Simulation summary

Task: estimate the Boltzmann equation in r2SCAN+U result for LaCrSbO6 (space group Cc) (remark: without scattering by spins).
Answer: r2SCAN+U anisotropy ratio (max/min) of the lattice thermal conductivity at 300 K 1.23, lattice thermal conductivity along the least conductive direction at 300 K (r2SCAN+U) 3.98 W m⁻¹ K⁻¹ and r2SCAN+U BTE lattice thermal conductivity κ_lat at 300 K, averaged over x, y and z 4.51 W m⁻¹ K⁻¹

Task: estimate the Boltzmann equation in r2SCAN+U result for delafossite cuprous ferrite (remark: without scattering by spins).
Answer: r2SCAN+U anisotropy ratio (max/min) of the lattice thermal conductivity at 300 K 1.9, lattice thermal conductivity along the least conductive direction at 300 K (r2SCAN+U) 17.14 W m⁻¹ K⁻¹ and r2SCAN+U BTE lattice thermal conductivity κ_lat at 300 K, averaged over x, y and z 22.28 W m⁻¹ K⁻¹
In the lab, it shows a thermal conductivity of 6 W/(m K) (304 K).